Calculated properties

Calculations on TaN(10-10) (P-6m2) on hexagonal InN(11-20) with r²SCAN+rVV10 yield a shortest nearest-neighbour distance across the interface of 1.90 angstrom and an interface dipole Δ of 0.93 eV.
Calculations on C₁₂H₁₂Cl₄N₂O₂U (P-1) with r²SCAN+rVV10 yield a volume of 12.3 Å3/atom. As measured, C12H12Cl4N2O2U (P-1) has a volume of 12.92 Å³/atom (298 K, diffraction).